Computed values

DFT (PBEsol) predicts that Zr4Fe2Pt2SbAs3 in C2 (-3% isotropic strain within the (100) plane) has a V/N of 17.7 Å^3/atom.
HSE06 hybrid DFT gives Sr2NF in Fd-3m a V/N of 19.0 Å^3/atom.
r2SCAN+rVV10 gives alpha-Ba2ZrF8 a V/N of 14.4 Å^3/atom.
r2SCAN+rVV10 predicts that Cs2SrPb2Se4 in C2/m has a V/N of 35.8 Å^3/atom.
r2SCAN meta-GGA gives ZrSn2O6 in P-31m a V/N of 12.2 Å^3/atom.
r2SCAN meta-GGA gives Sn3Ge2Si in P3m1 (+0.75% isotropic strain within the (0001) plane) a V/N of 28.7 Å^3/atom.
r2SCAN+rVV10 predicts that Hg2Zn2TeSe3 in C2 has a V/N of 26.8 Å^3/atom.
DFT (PBEsol) gives Ba2MnNbO6 in Fm-3m (antiferromagnetic order between adjacent (001) planes) a V/N of 13.0 Å^3/atom.
HSE06 hybrid DFT predicts that Hf2Pt2ZnHg in C2/m (+0.8% isotropic strain within the (001) plane) has a V/N of 18.1 Å^3/atom.
DFT (PBEsol) predicts that Sn4S6SeTe in R3m has a V/N of 24.6 Å^3/atom.
r2SCAN+U gives FeGe(BO3)2 in P-1 a V/N of 8.9 Å^3/atom.
r2SCAN meta-GGA predicts that Sr3In4Al2 in C2/m has a V/N of 29.2 Å^3/atom.
HSE06 hybrid DFT gives Ti3Cu4 in I4/mmm (-1% axial strain in the [001] direction) a V/N of 13.8 Å^3/atom. When unstrained Ti3Cu4 (I4/mmm) is measured, the volume is 13.86 Å³/atom (diffraction).
r2SCAN meta-GGA predicts that Nb2InB in R-3m has a V/N of 16.5 Å^3/atom.
r2SCAN+rVV10 gives Tl5InI6 in C2/m a V/N of 41.8 Å^3/atom.
r2SCAN+rVV10 predicts that Na2MgGeTe4 in I-42m has a V/N of 29.3 Å^3/atom.